Simulation summary

crystal; symmetry; system; method; remark; result; expt.
trigonal CaBeO2; #152; temperature: 300, grain: 1; r²SCAN; -; lattice thermal conductivity κL in the c direction at 300 K from the phonon BTE with the r2SCAN functional 10.57 W/m-K; -
PuBr3-type americium(III) bromide; -; -; r²SCAN+rVV10; -; "absolute value of the spin moment μS at the Am site (SOC included) 5.70 Bohr magnetons; spin contribution to the total magnetic moment with SOC 5.85 μB per formula unit"; -
trigonal Ru2CuAl6; #164; -; HSE06; -; computed band-gap energy 0.00 eV; -
α-Cu3V2O8; P-1; -; HSE06, on the structure from r²SCAN+U, of the electrons alone, at long wavelengths; -; "birefringence magnitude 0.232; refractive index 2.090"; -
orthorhombic La2Rh6GeB; #59; -; r²SCAN; -; volume per atom 17.2 Å³ per atom; -
Tl2BiSbSe4; Imma; -; r²SCAN+rVV10; -; "reflectance at 450 nm 64 %; reflectance at 550 nm 58 %; reflectance at 633 nm 54 %; reflectance at 650 nm 53 %"; -
trigonal FeGaRuO6; #163; at 600 K; r²SCAN+U; -; "cubic-to-harmonic force ratio in percent at classical thermal displacements 22; 4ph percentage of the scattering rate of heat-carrying modes 9; wave-like tunneling share of κL in percent 21"; -
film of cubic LaAlO3(110) on cubic RbHgF3(110); -; -; r²SCAN+rVV10 with HSE06 band edges; -; "valence band offset Ev(LaAlO3) − Ev(RbHgF3) 0.94 eV; conduction band offset Ec(LaAlO3) − Ec(RbHgF3) 3.58 eV"; -
rhombohedral barium fluorotitanate (BaTiF6); #166; CB electrons; r²SCAN with spin–orbit coupling; The electrons are so heavy that they may hop rather than move in bands, which the calculation assumes; "900 K Seebeck coefficient when doped to 1e+18 carriers per cubic centimeter -880 uV/K; 900 K Seebeck coefficient when doped to 1e+19 carriers per cubic centimeter -681 uV/K; 900 K Seebeck coefficient when doped to 1e+20 carriers per cubic centimeter -483 uV/K; 900 K Seebeck coefficient when doped to 1e+21 carriers per cubic centimeter -283 uV/K"; -
hexagonal Al4SiC4; #186; -; r²SCAN with spin–orbit coupling; -; undoped a-axis Seebeck coefficient at 900 K -580 uV/K; -
layered perovskite K2MgF4; -; -; r²SCAN; -; "ε∞ 1.96; ionic dielectric constant ε_ion 3.96; refractive index 1.40; birefringence magnitude 0.003; sub-bandgap reflectance 0.028; electronic polarizability αe 5.97 Å³ per formula unit"; refractive index 1.377 (tetragonal, at 589 nm, along c)
γ′-TiCo3(100) slab; -; terminated by TiCo over 2 Co; r²SCAN; -; work function 4.23 eV; -
monoclinic Ba2C2At; #15; -; r²SCAN+rVV10; -; "plasma frequency ωp 2.26 eV; Fermi velocity vF (rms) 3.30 ×10⁵ m/s; product of resistivity and mean free path 34.2 ×10⁻¹⁶ Ω m²; plasma frequency along the direction where it is lowest 1.29 eV; maximum plasma frequency 2.75 eV; ρ × λ (best axis) 24.9 ×10⁻¹⁶ Ω m²"; -
monoclinic Cs2Al2P2S; #12; -2% biaxial strain in the (001) plane; HSE06; -; computed band-gap energy 2.56 eV; -
monoclinic Pt2SnO6; #12; -; r²SCAN+rVV10; -; "E_above_hull 116 meV atom⁻¹; cohesive energy 4.63 eV atom⁻¹; ρ_calc 9.29 g/cm³; ΔHf (incl. SOC) -0.998 eV atom⁻¹"; -
ilmenite cobalt titanium trioxide; -; -; HSE06; -; largest magnitude of the magnetisation integrated over one Co-centred atomic sphere 2.60 Bohr magnetons; ordered moment 3.08 μB (ilmenite, for Co, 1.5 K, neutron powder diffraction)
tetragonal WSiSe; #129; -; mBEEF; -; density of states N(E) averaged over approximately EF ± 0.2 eV 0.378 states/eV per atom; -
triclinic Sr4ZrPb3O12; #2; -1.6% biaxial strain in the (010) plane; GGA-PBEsol; -; "wavenumber of the lowest-lying optical phonon at the Brillouin zone centre (negative if imaginary) 71.99 cm-1; average electronic part of the relative permittivity 5.617; direction-averaged n(0) 2.370"; -
Ca2Zn3; Cmcm; -; r²SCAN; -; "bare intraband plasma frequency ħω_p 4.91 eV; smallest principal value of unscreened ħω_p 3.96 eV; lowest volume plasmon energy Ep 10.83 eV; Q_LSP (−ε′/ε″) at 633 nm 1.8; percentage of solar radiation absorbed by an opaque slab 24 %; daylight transmittance of a 10 nm film 45 %"; -
CsLi2H6N3; Cmcm; -; HSE03; -; "computed largest Eg near the Fermi energy 3.350 eV; computed highest occupied to lowest unoccupied eigenvalue gap 3.350 eV"; -
monoclinic ordered Ba0.2Ca0.8Te; #12; -1.5% biaxial strain in the (001) plane; HSE06; -; computed lowest direct bandgap 2.704 eV; -
Rh4GaSi3; R3; -; r²SCAN; -; "reflectance at 450 nm 51 %; reflectance at 550 nm 44 %; reflectance at 633 nm 40 %; reflectance at 650 nm 40 %"; -
film of cubic PbS(110) on cubic Y2O3(110); -; -; r²SCAN+rVV10 with HSE06 band edges; -; valence band offset Ev(PbS) − Ev(Y2O3) 2.30 eV; -
monoclinic ZnV2O6(001) covered by D0a Cu3Al(100); -; -; r²SCAN+rVV10; this method failed a lab check: work of separation; work of separation (WoS) 1.00 J/m^2; -